Q: What does r2SCAN meta-GGA give for Sr2Pd3AuAs4 (P-4m2, tetragonal)?
A: The mean atoms-in-molecules (AIM) basin volume for Sr is 18.4 Å^3, the mean atoms-in-molecules (AIM) basin volume for Pd is 20.1 Å^3, the mean atoms-in-molecules (AIM) basin volume for Au is 22.9 Å^3 and the mean atoms-in-molecules (AIM) basin volume for As is 21.1 Å^3.

Task: estimate the r2SCAN+rVV10 result for BaAl4Se7 (Pc, monoclinic).
Answer: Ba 5p electron count per atom (filled states) 6.0, occupied Ba 5p band center relative to the valence band maximum -12.84 eV, Al 3p electron count per atom (filled states) 1.7, Se 4p electron count per atom (filled states) 4.7 and occupied Se 4p band center relative to the valence band maximum -2.02 eV

Experiment gives unstrained YAlO3 (Pnma) a refractive index of 1.938 (at 589 nm). Experiment gives unstrained YAlO3 (orthorhombic distorted perovskite (Pbnm), Pnma) an electronic permittivity of 3.7 (single crystal, along c, 300 K, spectroscopic ellipsometry).
Task: estimate the r2SCAN+D3(BJ) result for YAlO3 (Pnma) (+2.4% uniaxial strain along [100]).
Answer: lowest q = 0 optical phonon frequency ν_opt (minus sign if imaginary) 133.9 1/cm, average high-frequency dielectric constant 3.830 and long-wavelength index of refraction (isotropic average) 1.957

Q: What does HSEsol give for CaReF6 (R-3, rhombohedral) (-2% (11-20) biaxial strain) (remark: without LO-TO splitting)?
A: The highest-frequency Γ mode without LO–TO splitting is 680 1/cm.

Q: What does r2SCAN shifted to the HSE06 gap give for rock salt RbF?
A: The photon energy at which the direct absorption coefficient reaches 10 μm⁻¹ is 8.75 eV, the α_direct at λ = 589 nm is 0.00 per μm and the photovoltaic efficiency limit of a 0.5 μm film from direct optical transitions is 0.0 %.

Task: estimate the r2SCAN meta-GGA result for NiCo8S8 (Fm-3m, cubic).
Answer: imaginary part of the interband dielectric function at 3 eV 7.6 and imaginary part of the interband dielectric function at 5 eV 2.0

Q: What does HSE06 hybrid DFT give for NaInBiH (P63mc, hexagonal)?
A: The average volume per atom is 26.3 A^3/atom.

Q: What does r2SCAN meta-GGA give for BaAg4Zn4 (I4/m, tetragonal)?
A: The calculated energy gap is 0.00 eV.

Q: What does r2SCAN shifted to the HSE06 gap+SOC give for PbS (Pnma)?
A: The calculated absorption edge offset above Eg is 0.18 eV, the photon energy at which the direct absorption coefficient reaches 10 μm⁻¹ is 1.81 eV, the α_direct at λ = 589 nm is 20 per μm and the photovoltaic efficiency limit of a 0.5 μm film from direct optical transitions is 28.4 %.

Q: What does r2SCAN meta-GGA give for Ag5BiS5 (C2/m, monoclinic)?
A: The compression modulus is 50 GPa.

Task: estimate the r2SCAN meta-GGA result for CrRu (Pmma, orthorhombic).
Answer: average volume per atom 13.2 A^3/atom

Task: estimate the HSE06 hybrid DFT result for P substituting for S in Pb3SSeTe (C2/m) (1 in 6).
Answer: calculated largest spacing between adjacent energy levels near the Fermi level 0.725 eV and calculated energy separation between the highest filled and lowest empty states 0.000 eV

Task: estimate the r2SCAN with HSE06 band edges result for a Nd vacancy (VNd) in NdOCl (P4/nmm, tetragonal) (defect formation energy minimized over growth conditions).
Answer: formation energy in the +3 charge state with the Fermi level at the valence band maximum 1.99 eV, formation energy in the +2 charge state with the Fermi level at the valence band maximum 2.73 eV, formation energy in the +1 charge state with the Fermi level at the valence band maximum 3.69 eV, formation energy in the 0 charge state with the Fermi level at the valence band maximum 5.61 eV, formation energy in the -1 charge state with the Fermi level at the valence band maximum 7.23 eV and formation energy in the -2 charge state with the Fermi level at the valence band maximum 8.81 eV

Task: estimate the r2SCAN+rVV10 result for C19H13CoNO5 (C2/c, monoclinic).
Answer: calculated energy gap 1.22 eV

Experimentally, CuAl2 (I4/mcm) has a volume of 14.96 Å³/atom (diffraction).
Task: estimate the DFT (PBEsol) result for theta-CuAl2 (I4/mcm).
Answer: average volume per atom 14.4 A^3/atom

Task: estimate the r2SCAN meta-GGA result for La4RuRh2 (C2/m, monoclinic).
Answer: C44 11.4 GPa, C55 23.7 GPa, C66 14.9 GPa, C15 7.3 GPa, C25 -9.0 GPa and C35 5.8 GPa

Task: estimate the rMS-RPBEl result for half-Heusler TiPtGe (F-43m) (+1% uniaxial strain along [111]).
Answer: calculated energy gap 1.03 eV

Q: What does r2SCAN+rVV10 give for YBiSe3 (R3m) (at 600 K)?
A: The lattice thermal conductivity κL of an individual 100 nm crystallite along the a axis is 1.5 W/m-K, the lattice thermal conductivity along the b axis within a single 100 nm grain is 1.5 W/m-K and the lattice thermal conductivity κL of an individual 100 nm crystallite along the c axis is 0.32 W/m-K.

Q: What does r2SCAN meta-GGA give for ZrMo6O20 (P-1, triclinic)?
A: The magnetic moment per atom is 0.00 μB/atom.

Task: estimate the HSE06 hybrid DFT result for substitutional Si on the Al site (SiAl) in amorphous Al40O60 (at.%) (remark: this method missed its lab check; a learned potential made the glass).
Answer: site-to-site standard deviation of the vertical transition level (0 → +1) relative to the valence band maximum 0.42 eV and site-to-site standard deviation of the vertical transition level (-1 → 0) relative to the valence band maximum 0.64 eV

Q: What does r2SCAN+U give for Ba2YCu2F11 (P32, trigonal)?
A: The mean net atomic charge of Ba from Bader analysis is 1.75 e, the mean net atomic charge of Y from Bader analysis is 2.39 e, the mean net atomic charge of Cu from Bader analysis is 1.42 e and the mean net atomic charge of F from Bader analysis is -0.79 e.

Q: What does r2SCAN meta-GGA give for Tl2CdZnF6 (P4/mmm)?
A: The calculated energy gap is 4.24 eV.

Q: What does PBEsol+DMFT give for Sc2MnCuCd4 (Amm2, orthorhombic)?
A: The highest long-lived on-site d-electron moment in the paramagnetic (PM) phase is 3.213 Bohr magnetons and the max. instantaneous d moment is 3.403 Bohr magnetons.

Task: estimate the r2SCAN+rVV10 result for CsEuI2Cl (P4/mbm, tetragonal).
Answer: CBM effective mass 0.56 mₑ

Q: What does HSE06 hybrid DFT give for LuCu2O4 (C2/c, monoclinic)?
A: The calculated energy gap is 1.83 eV.

When K2Ce(PO4)2 (monoclinic, P21/c) is measured, the bulk modulus is 52 GPa (high-pressure powder XRD).
Task: estimate the r2SCAN meta-GGA result for K2Ce(PO4)2 (I41/amd, tetragonal).
Answer: compression modulus 74 GPa

Q: What does r2SCAN meta-GGA give for a (1-20) slab of Fe7Co4Ga (P-1, triclinic)?
A: The electron work function is 4.80 eV.

Task: estimate the r2SCAN+rVV10 result for BaEuCu2Sb2 (P-3m1, trigonal).
Answer: closest Cu–Sb contact distance 2.61 Å, closest Eu–Cu contact distance 3.27 Å and closest Ba–Sb contact distance 3.54 Å

Q: What does r2SCAN meta-GGA give for Ba2Mg3O5 (Pmmm, orthorhombic)?
A: The calculated energy gap is 2.56 eV.

Task: estimate the r2SCAN meta-GGA result for CaIrGaAl3 (Pmma).
Answer: imaginary part of the interband dielectric function at 3 eV 20 and imaginary part of the interband dielectric function at 5 eV 7.6

Task: estimate the HSE06 hybrid DFT result for C20H24CuN18O8 (P-1, triclinic).
Answer: maximum absolute site-projected moment within Cu spheres 0.76 Bohr magnetons

Q: What does DFT (PBEsol) give for BaSrCuAg (F-43m, cubic)?
A: The lowest q = 0 optical phonon frequency ν_opt (minus sign if imaginary) is 54.84 1/cm, the EPC constant λ is 0.478 and the conduction-electron mean free path at 300 K is 5.049 nm.